Simulation summary

compound & symmetry & case & theory & remark & result & expt. \\
\hline
BeZnSb$_{4}$ & P4$_{1}$, #76 & - & HSE & - & calculated least direct gap 1.56 eV & - \\
Ba2GdInSe5 & Cmc21 & - & r²SCAN & - & calculated least direct gap 1.60 eV & band gap = 2.24 eV (diffuse reflectance) \\
LiTmNiSn & F-43m & - & r²SCAN & 4f levels left out & calculated least direct gap 1.01 eV; calculated band gap with spin-orbit coupling 0.50 eV; calculated least direct gap with spin-orbit coupling 0.99 eV & - \\
Bi$_{2}$NiO$_{4}$ & P4/ncc, #130 & - & HSE & - & calculated least direct gap 2.82 eV; density 8.72 g/cm³; energy above competing phases 50 meV/atom & - \\
B1 KI & - & - & HSE & - & calculated least direct gap 5.03 eV & band gap = 6.2 eV (rocksalt) \\
CsAg$_{2}$TaS$_{4}$ & Ama2, #40 & - & HSE & - & calculated least direct gap 3.19 eV; calculated band gap with spin-orbit coupling 3.07 eV; calculated least direct gap with spin-orbit coupling 3.16 eV & - \\
K$_{2}$Ce(PO$_{4}$)$_{2}$ & I4$_{1}$/amd, #141 & using the r²SCAN-relaxed structure & PBEsol-1/2 & - & calculated least direct gap 2.19 eV & K2Ce(PO4)2 (P21/c): band gap = 2.46 eV (optical absorption) \\
C18H16Cl2N2O2 & P-1 & - & HSE & - & calculated least direct gap 4.94 eV; calculated band gap with spin-orbit coupling 4.86 eV & - \\
B4 ZnO & - & - & HSE06+D3 & - & calculated least direct gap 2.56 eV & band gap = 3.3 eV (adamantine, 300 K) \\
CdSc2S4 & Fd-3m & on the r2SCAN structure & QSGW & - & calculated least direct gap 2.87 eV & band gap = 2.3 eV (spinel) \\
LiGeSe2 & P-1 & - & HSE & - & calculated least direct gap 2.12 eV; calculated band gap with spin-orbit coupling 2.05 eV & band gap = 2.08 eV (UV-visible-NIR diffuse reflectance) \\
Ba$_{2}$Si & Pnma, #62 & - & GW (G₀W₀@HSE06) & - & calculated least direct gap 0.42 eV; quasiparticle weight at valence top 0.71; quasiparticle weight at conduction bottom 0.72; calculated band gap with spin-orbit coupling 0.42 eV; calculated least direct gap with spin-orbit coupling 0.42 eV & - \\
WO3N2H4 & P3221 & - & r²SCAN+U+rVV10 & - & calculated least direct gap 3.90 eV; calculated band gap with spin-orbit coupling 3.61 eV; calculated least direct gap with spin-orbit coupling 3.71 eV & - \\
Mg3HfTi2N6 & C2/m & - & HSE & - & calculated least direct gap 2.41 eV; calculated band gap with spin-orbit coupling 1.49 eV; calculated least direct gap with spin-orbit coupling 2.40 eV & - \\
wurtz-stannite AgCd$_{2}$GaS$_{4}$ & - & - & r²SCAN0 & - & calculated least direct gap 3.22 eV & band gap = 2.28 eV (single crystal, 297 K, optical absorption edge) \\
IrWTe$_{4}$ & Cm, #8 & - & r²SCAN+rVV10 & - & calculated least direct gap 0.41 eV; calculated band gap with spin-orbit coupling 0.23 eV & - \\